DFT results

Task: estimate the HISS result for intermetallic Ir₃Zn₄ (#166).
Answer: mean atomic volume 15 Å³ per atom

Q: What does TPSS give for Al₃N₂As (#156)?
A: The mean atomic volume is 14 Å³ per atom.

Task: estimate the DFT (r2SCAN) result for Ba6Gd2W3O18 (R-3m).
Answer: mean atomic volume 15 Å³ per atom

When Li5SbO5 (C2/m) is measured, the volume is 9.64 Å³/atom (diffraction).
Task: estimate the DFT (r2SCAN) result for Li₅SbO₅ (#12).
Answer: mean atomic volume 10 Å³ per atom